{"formula": "tetragonal RbAgCdTe2", "sg": "I-4m2", "xc": "DFT (PBEsol)", "density [g/cm³]": 6.02}
{"formula": "tetragonal KNaAl2O4", "sg": "I-4", "xc": "r²SCAN, of the electrons alone, at long wavelengths", "refractive index": 1.600, "birefringence": 0.005}
{"formula": "monoclinic OsSbTe", "sg": "P21/c", "xc": "r2SCAN meta-GGA", "bulk modulus [GPa]": 132}
{"formula": "hexagonal YCd2", "sg": "P6/mmm", "xc": "r2SCAN meta-GGA", "density [g/cm³]": 7.14, "energy above competing phases [meV/atom]": -34, "cohesive energy [eV/atom]": 2.47, "states at Fermi level [per eV per atom]": 0.61}
{"formula": "tetragonal Mg3ZnSe4", "sg": "I-42m", "xc": "HSEsol", "theoretical band gap [eV]": 3.2}
{"formula": "tetragonal La2PtCuSb4", "sg": "I-42m", "case": "NSP calculation", "xc": "r2SCAN meta-GGA", "bulk modulus [GPa]": 67}
{"formula": "cubic lithium zinc phosphide (LiZnP)", "sg": "F-43m", "expt.": "volume 16.08 Å³/atom (diffraction)", "xc": "DFT (PBEsol)", "volume [Å³/atom]": 15}
{"formula": "cubic CaPb3", "sg": "Pm-3m", "xc": "PET-OMAD-S (machine-learned potential)", "formation energy [eV/atom]": -0.4}
{"formula": "Na2FeF4", "sg": "Cmmm", "xc": "mBJ", "theoretical band gap in mBJ [eV]": 4.10}
{"formula": "tetragonal HoCuPH", "sg": "P4/nmm", "xc": "scattering in proportion to the density of states in r²SCAN with spin-orbit coupling", "Seebeck coefficient without doping at 300 K, with scattering in proportion to the density of states [μV/K]": -79, "Seebeck coefficient with 10²⁰ electrons per cm³ at 300 K, with scattering in proportion to the density of states [μV/K]": -77, "Seebeck coefficient with 10²⁰ holes per cm³ at 300 K, with scattering in proportion to the density of states [μV/K]": 11}
{"formula": "hexagonal Li2MgB2", "sg": "P-6m2", "xc": "r2SCAN meta-GGA", "magnetic moment [μB/atom]": 0.0}
{"formula": "L10 PdAu", "xc": "DFT (PBE)", "remark": "doubtful", "density of states within about 0.2 eV of the Fermi level [states/eV per atom]": 0.635}